lanthanum cadmium sulfide La₂CdS₄ in I4̄2d, tetragonal
functional: r²SCAN
volume: 23.8 Å3/atom

A15 Nb₃Rh
functional: SevenNet-0 (machine-learned potential)
volume: 17.4 Å3/atom
lab value: volume = 16.73 Å³/atom (diffraction)

CsBeSiH₅ in Pnnm, orthorhombic
functional: r²SCAN
volume: 18.0 Å3/atom

LaPtCrO6 in P-31c
functional: r²SCAN
volume: 13.0 Å3/atom

calcium manganese titanium nitride CaMnTiN₃ in Pnma, orthorhombic
functional: r2SCAN+rVV10
volume: 10.8 Å3/atom

SbTe₂ in C2/m, monoclinic
functional: BEEF-vdW
volume: 34.4 Å3/atom

neptunium niobium oxide NpNbO₄ in C2/c, monoclinic
functional: r2SCAN+U
volume: 13.5 Å3/atom

manganese aluminum germanide MnAlGe in Pnma, orthorhombic
functional: HSEsol
volume: 12.4 Å3/atom
lab value: MnAlGe (P4/nmm): volume = 15.15 Å³/atom (diffraction)

NiPtCuZn in F-43m
functional: r²SCAN
volume: 12.6 Å3/atom

KHF2 in R-3m
functional: PBEsol
volume: 17.0 Å3/atom
lab value: KHF2 (I4/mcm): volume = 13.68 Å³/atom (diffraction)

ilmenite-type NaNbO₃
functional: r²SCAN
volume: 12.8 Å3/atom
lab value: volume = 12.83 Å³/atom (diffraction)

MnPd5 in Cmmm
functional: r2SCAN+rVV10
volume: 14.7 Å3/atom

SrNi2Ge2 in I4/mmm
functional: r²SCAN
volume: 17.8 Å3/atom

AgInAl3 in I4mm
functional: LDA
volume: 18.8 Å3/atom

cesium silver calcium hydride CsAgCaH₄ in I4mm, tetragonal
functional: PET-OMAD-S+D3(BJ) (machine-learned potential)
remark: doubtful: it relaxed to a cell whose proportions differ from the given one's by over 8%
volume: 16.5 Å3/atom

ScNi4Ga in F-43m
functional: r²SCAN
volume: 12.5 Å3/atom

Co2FeGa in Fm-3m
functional: PBE
volume: 11.7 Å3/atom
lab value: volume = 11.80 Å³/atom (diffraction)

CaTiSiO5 in C2/c
functional: r2SCAN+D3(BJ)-ATM
volume: 11.4 Å3/atom
lab value: volume = 11.43 Å³/atom (diffraction)

Ba2STe in R3m
functional: r²SCAN
volume: 38.2 Å3/atom

YZn₂ intermetallic in Imma, orthorhombic
functional: r²SCAN
volume: 19.7 Å3/atom

vanadium germanide VGe in P2₁3, cubic
functional: PET-MAD-S 1.6 (machine-learned potential)
volume: 14.2 Å3/atom

AlBN₂ in Pmn2₁, orthorhombic, (100)-plane biaxial strain: +3%
functional: r²SCAN
volume: 8.4 Å3/atom

Sc0.75Ti0.25Te in P63/mmc, random alloy
functional: r2SCAN+rVV10
volume: 24.9 Å3/atom

cadmium aluminum boride Cd₃Al₇B₁₂ in P31m, trigonal
functional: r²SCAN
volume: 11.3 Å3/atom

lanthanum tantalum copper silicide LaTaCuSi in P4/nmm, tetragonal
functional: r²SCAN
volume: 20.3 Å3/atom

yttrium selenide Y₃Se₂ in R3̄m, rhombohedral
functional: SevenNet-0 (machine-learned potential)
volume: 26.5 Å3/atom

barium hafnium arsenide BaHfAs₂ in P6₃/mmc, hexagonal
functional: r²SCAN
volume: 26.3 Å3/atom

barium titanium ruthenium oxide Ba₂TiRuO₆ in P4/mmm, tetragonal, P4/mmm ordering, 33% unlike pairs
functional: PBEsol
volume: 12.5 Å3/atom

Th₂NAsO in P3m1, trigonal, (0001)-plane biaxial strain: +1%
functional: r2SCAN+D3(BJ)-ATM
volume: 20.0 Å3/atom

lutetium tungsten nitride LuWN₃ in R3c, rhombohedral
functional: SevenNet-0 (machine-learned potential)
volume: 12.4 Å3/atom

TeSe₂ in R3̄m, rhombohedral, (0001)-plane biaxial strain: +2%
functional: rev-vdW-DF2
volume: 28.7 Å3/atom

Mg₃SeS₂ in Immm, orthorhombic
functional: r²SCAN
volume: 18.6 Å3/atom